DFT results

Formula, Space group, Case, Method, Calculated band gap [eV], experimental value
Cu3Au-type PtCu3, -, +2.4% uniaxial deformation along [001], RPBE, 0.00, "unstrained PtCu3 (ordered L1_2, Pm-3m): band gap 0 eV (metallic, no gap)"
C3O2, #36, -, HSE06 hybrid DFT, 2.19, -
Ti-W-Co compound TiWCo6, #187, -, DFT (PBEsol), 0.00, -
potassium palladium bromide (K2PdBr4), #123, -, DFT (PBEsol), 1.15, "optical gap 1.82 eV (single crystal, 8 K, optical absorption)"